Computed values

Crystal	Symmetry	Case	Theory	Remark	Calculated band gap [eV]	observed
LaYCdZn	P4mm	-	DFT-HSE06	-	0.00	-
TiAu2Zn2 (010)	Cmcm	8.6 Å thick film	HSEsol	-	0.00	-
Ta2Nb3O12	Pbcn	-	DFT-r2SCAN	-	0.00	-
CeYbPo3	Cmcm	-	DFT-HSE06	-	0.00	-
nickel gallium sulfide	C2/m	uniaxially strained by -1.5% along [010]	DFT-HSE06	-	1.80	unstrained NiGa2S4 (trigonal layered, P-3m1): optical gap = 1.5 eV (single crystal, reflectance with Kramers-Kronig analysis)
SrCaAgTe3	Cmcm	-	DFT-HSE06	-	0.00	-
Ba2Pd6CuP	R-3m	-	HISS	-	0.00	-
GdNpSe4	Imm2	-	DFT-HSE06	-	0.00	-
fluorite-type strontium fluoride	-	-	DFT-HSE06	-	8.99	-
Dy3Er3Pb2B2	R-3m	-	DFT-r2SCAN	4f levels left out	0.00	-
SrLa3P4	P2/c	-	r²SCAN+rVV10	-	0.00	-
YAgSeS	R-3m	-	DFT-r2SCAN	-	1.95	-
L12 TiPd3	Pm-3m	-	AM05	-	0.00	-
AlPO4	P21/c	-	DFT-r2SCAN	-	6.31	AlPO4 (phase not stated): optical gap = 8.1 eV
Na2MnGeF6	R3	-	DFT-HSE06	-	4.55	-
FePt5	Cmmm	-	DFT-HSE06	-	0.00	-